Calculated properties

According to r²SCAN+rVV10, LaPCl (space group C2/m) has a volume of 26.5 Å³/atom.
At the r²SCAN level, AlB2-type TaB2 (space group P6/mmm) (-3% biaxial strain in the (11-20) plane) shows a volume of 8.7 Å³/atom. When unstrained TaB2 (P6/mmm) is measured, the volume is 8.90 Å³/atom (diffraction).
According to r²SCAN+rVV10, GdIrZn$_3$Ga (space group Cmcm) has a volume of 17.5 Å³/atom.
At the GGA-PBE level, CrB-type CaSi (space group Cmcm) shows a volume of 23.8 Å³/atom. When it is measured, the volume is 24.22 Å³/atom (diffraction).
At the r²SCAN level, IrGe (space group Pnma) shows a volume of 15.6 Å³/atom. In the lab, it shows a volume of 15.37 Å³/atom (diffraction).
According to PET-OMAD-S (machine-learned potential), B2 TiFe has a volume of 12.4 Å³/atom. As measured, TiFe (Pm-3m) has a volume of 13.18 Å³/atom (diffraction).
At the optB86b-vdW level, Rh shows a volume of 13.8 Å³/atom. As measured, it has a volume of 13.75 Å³/atom (diffraction).
At the r²SCAN level, Hg$_3$(BO$_3$)$_2$ (space group R$\bar{3}$c) shows a volume of 14.0 Å³/atom. In the lab, it shows a volume of 13.55 Å³/atom (293 K, diffraction).
According to EAM (force field), Ta (space group Im$\bar{3}$m) (+1.5% biaxial strain in the (001) plane) has a volume of 18.3 Å³/atom. When unstrained Ta (Im-3m) is measured, the volume is 18.06 Å³/atom (diffraction).
At the LDA level, CaZn$_2$Sb$_2$ (space group P$\bar{3}$m1) (-1% biaxial strain in the (0001) plane) shows a volume of 23.7 Å³/atom. As measured, unstrained CaZn2Sb2 (P-3m1) has a volume of 25.50 Å³/atom (diffraction).
At the MACE-MPA-0 (machine-learned potential) level, ZnSe shows a volume of 23.7 Å³/atom. In the lab, ZnSe (F-43m) shows a volume of 22.76 Å³/atom (diffraction).
According to r²SCAN, B-type Eu$_2$O$_3$ has a volume of 14.6 Å³/atom. In the lab, Eu2O3 (Ia-3) shows a volume of 16.05 Å³/atom (diffraction).
At the r²SCAN level, Sc$_2$Rh$_5$B$_2$Te (space group P4/mbm) shows a volume of 14.0 Å³/atom.
At the r²SCAN level, Na$_5$Ca$_2$Al(PO$_4$)$_4$ (space group Cc) shows a volume of 12.5 Å³/atom. In experiments on it, the volume is 12.64 Å³/atom (diffraction).
At the r²SCAN+U+rVV10 level, W2Cl7 (space group C2) shows a volume of 26.5 Å³/atom.
At the LDA level, YNiBC (space group P4/nmm) shows a volume of 11.5 Å³/atom.
At the GGA-PBEsol level, LaFe2AsN (space group Cmcm) shows a volume of 14.0 Å³/atom.
At the LDA level, Li$_2$AgGe (space group F$\bar{4}$3m) shows a volume of 14.1 Å³/atom. Experimentally, Li2AgGe (R-3m) has a volume of 15.20 Å³/atom (150 K, diffraction).
At the GGA-PBEsol level, antifluorite Na$_2$Te (at 4 GPa) shows a volume of 27.5 Å³/atom. In experiments on Na2Te (Fm-3m) at ambient pressure, the volume is 32.60 Å³/atom (diffraction).
According to r²SCAN+D4, AsHF6 (space group Cm) has a volume of 12.2 Å³/atom.
According to AM05, BaCa$_3$S$_4$ (space group Pm$\bar{3}$m) has a volume of 25.7 Å³/atom.
At the LDA level, TaNbC (space group P3m1) shows a volume of 13.5 Å³/atom.
According to r²SCAN, BaMgMnBi2 (space group P4/nmm) has a volume of 31.3 Å³/atom.
According to GFN1-xTB (tight binding), Pt has a volume of 17.3 Å³/atom. Experiment gives it a volume of 15.09 Å³/atom (diffraction).